First-principles data

Crystal  Symmetry  Case  Method  Result  expt.
chalcopyrite AgAlS2  I-42d, No. 122  -  DFT (r2SCAN)  static dielectric constant 8  -
Ba3Sr3P3I2Cl  Cm, No. 8  -  PET-OMat-S (machine-learned potential)  transverse speed of sound in a polycrystal 1.932 km/s; elastic Debye temperature 192.1 K  -
Lu2Si2O7  Fd-3m  -  hybrid DFT (HSE06)  volume 10 Å³ per atom  Lu2Si2O7 (C2/m): volume 12.51 Å³/atom (293 K, diffraction)
LaOS  Cmce, No. 64  calculated at 300 K  DFT (r2SCAN)  frequency below which heat is carried in 100 nm grains (50%) 80 cm-1; frequency below which heat is carried in 100 nm grains (90%) 317 cm-1  -